Calculated properties

| Compound | Space group | Theory | Remark | Net moment [μB/atom] | lab value |
|---|---|---|---|---|---|
| Ni₃La | R-3m | DFT (r2SCAN) | - | 0.1 | - |
| triphylite (LFP) | - | LAK | in its own antiferromagnetic order | 0.0 | saturation moment per atom 0.6286 μB (orthorhombic olivine, single crystal, in a saturating field, 5 K, pulsed-field magnetization) |
| Pa₅LiS₈ | C2 | DFT (r2SCAN) | - | 0.0 | - |
| OsScPb₂O₆ | R3 | DFT (r2SCAN) | - | 0.0 | - |
| VTiO₄ | Imm2 | hybrid DFT (HSE06) | - | 0.2 | - |
| Zr₂AsTe₂ | R-3m | vdW-DF3-opt2 | - | 0.0 | - |
| AgMn₂Ti₃ | P4/mmm | DFT (r2SCAN) | - | 0.0 | - |
| Co₂SrAs₂ | I4/mmm | DFT (r2SCAN) | - | 0.0 | - |
| Mn2Pd6Cu | Immm | DFT (r2SCAN) | - | 0.0 | - |
| PtCo₄ | Imma | DFT (r2SCAN) | - | 1.6 | - |
| La8Co3Au2 | C2/m | DFT (r2SCAN) | - | 0.0 | - |
| AlTiO₃ | R-3 | GAM | - | 0.2 | - |
| FeScP | Pnma | DFT (r2SCAN) | - | 0.7 | - |
| Ga3AlP4 | Pmn21 | HSEsol | - | 0.0 | - |
| Ra2PuN3 | Cmcm | DFT (r2SCAN) | - | 0.0 | - |
| ScSr₈ | I4/mmm | DFT (r2SCAN) | - | 0.0 | - |
| Fe₂SrOS₂ | Pmmn | DFT (r2SCAN) | - | 0.0 | - |
| ZnCdTeSe | R3m | HSE06+D3 | - | 0.0 | - |
| Al₂PdIr₂CoTi₂ | P-4m2 | DFT (r2SCAN) | - | 0.0 | - |
| AlFeTa₆ | Pm-3 | DFT (r2SCAN) | - | 0.0 | - |
| In₄PdSr | Cmcm | DFT (r2SCAN) | - | 0.0 | - |
| ScBr₂F | Immm | vdW-DF-cx | - | 0.0 | - |
| V₂BaF₈ | C2/m | r2SCAN+U | - | 0.0 | - |
| Co₃RuY₂ | R-3m | N12 | - | 0.3 | - |
| Mn₄MgGe₃ | Ama2 | DFT (r2SCAN) | - | 0.0 | - |
| Na₂Ti₆O₁₃ (sodium hexatitanate) | C2/m | DFT (r2SCAN) | - | 0.0 | - |
| HfFeTl₂O₆ | R3 | r2SCAN+U | - | 0.0 | - |
| FeRuO₃ | Amm2 | DFT (r2SCAN) | not the ground state | 1.2 | - |
| C₈H₂₀AsLiO₄ | C2/c | HSE06+D3(BJ) | - | 0.1 | - |
| CuTi2O2(PO4)2 | P21/c | DFT (r2SCAN) | - | 0.1 | - |
| InMg₂CuS₄ | I-42m | r2SCAN+rVV10 | - | 0.0 | - |
| MnTiN2 | I41/amd | DFT (r2SCAN) | - | 0.9 | - |